Computed values

Task: estimate the hybrid DFT (HSE06) result for SiGe5N8 [Cc] (-1.6% biaxial strain in the (001) plane).
Answer: calculated electronic band gap 4.55 eV

Q: What does r2SCAN+rVV10 give for NiRuTaTe2 [P21]?
A: The density ρ is 9.71 g/cm³, the energy of cohesion is 5.35 eV atom⁻¹ and the D(E_F) is 0.515 per eV per atom.

Task: estimate the DFT (PBEsol) result for Cu2O [Pn-3m] (+1.5% biaxial strain in the (001) plane).
Answer: mean atomic volume 12.7 Å3/atom
Measurements on unstrained Cu2O (Pn-3m) find a volume of 12.97 Å³/atom (diffraction).

Task: estimate the r2SCAN+rVV10 result for LiAgSn2Te3 [R3m].
Answer: calculated electronic band gap 0.62 eV

Q: What does DFT (r2SCAN) give for GeI2 (germanium diiodide) [R-3m]?
A: The electronic dielectric constant is 6.92.

Task: estimate the DFT (r2SCAN) result for NaCa4Pb13Sb2 [P4/m].
Answer: mean atomic volume 29.5 Å3/atom

Task: estimate the r2SCAN+rVV10 result for Si2O3I2 [P321].
Answer: calculated electronic band gap 4.49 eV

Q: What does DFT (r2SCAN) give for TiWNi2Ir4 [Amm2]?
A: The density ρ is 17.15 g/cm³, the energy of cohesion is 6.77 eV atom⁻¹ and the D(E_F) is 0.58 per eV per atom.

Q: What does r2SCAN+rVV10 give for CsNaSe [P4/nmm]?
A: The K_0 is 22 GPa.

Q: What does r2SCAN+rVV10 give for MgTiO [P3m1]?
A: The net magnetization is 0.00 μB per atom.

Task: estimate the PET-OMat, quasi-harmonic to first order (on a structure that the potential relaxed and DFT didn't) result for PrBr3 [P63/m].
Answer: mean linear thermal expansivity at 300 K calculated with a machine-learned force field (MLFF) 27.2 ppm/K, lattice thermal expansion coefficient (1/a)(da/dT) at 300 K with an ML potential 43.1 ppm/K, coefficient of thermal expansion in the b direction at 300 K calculated with a machine learning interatomic potential 43.1 ppm/K and coefficient of linear thermal expansion parallel to c at 300 K (machine learning force field) -4.6 ppm/K

Q: What does DFT (PBEsol) give for MoB3 (molybdenum triboride) [P-6m2]?
A: The net magnetization is 0.00 μB per atom.

Task: estimate the DFT (PBEsol) result for LiInSe2 (lithium indium diselenide) [R-3m].
Answer: K_0 45 GPa

Q: What does anisotropic Eliashberg theory in r2SCAN give for Zr4Nb5WAl2 [Amm2]?
A: The superconducting transition temperature from anisotropic Eliashberg theory with the r2SCAN functional is 18.8 K.

Q: What does Boltzmann equation in r2SCAN give for BiScO3 [Pnma] (temperature: 300)?
A: The κ_l,avg (300 K, phonon BTE, r2SCAN) is 2.74 W/mK.

Task: estimate the DFT (r2SCAN) result for LiCrVO3 [Imm2].
Answer: largest atom-resolved magnetic moment 2.52 μ_B, magnetisation μ_0M 0.11 T, spin polarization ratio at the Fermi energy (absolute value) 19 % and energy advantage of parallel spin alignment over the best alternative arrangement -191 meV per magnetic atom